Calculated properties

| Compound | Space group | Case | Theory | Atomic volume [Å3/atom] | experiment |
|---|---|---|---|---|---|
| C6H10Cl2CuN14 | P2_1/c, No. 14 | - | r2SCAN+rVV10 | 11 | volume 11.42 Å³/atom (293 K, diffraction) |
| Ca4Bi6O13 | Amm2 | at 20 GPa | DFT (PBEsol) | 13 | - |
| MgGeTe2 | R-3m, No. 166 | - | r2SCAN meta-GGA | 27 | - |
| Ba2Pt2Pd2P3 | I-4m2, No. 119 | - | HSE06 hybrid DFT | 20 | - |
| LaCuOTe | P4/nmm, No. 129 | - | r2SCAN+rVV10 | 20 | - |
| ScPtGaAl | C2/m | - | r2SCAN meta-GGA | 17 | - |
| Nb2Pt | P4/nmm, No. 129 | - | DFT (PBEsol) | 17 | - |
| Sc2InN | R-3m, No. 166 | - | GAM | 18 | - |
| KTl2Cu2F7 | I4/mmm | - | r2SCAN meta-GGA | 15 | - |
| IrCu11 | C2/m, No. 12 | - | DFT (PBEsol) | 12 | - |
| TiTa5W6 | Immm, No. 71 | - | r2SCAN meta-GGA | 17 | - |
| NiZnAs | F-43m | - | DFT (PBEsol) | 15 | - |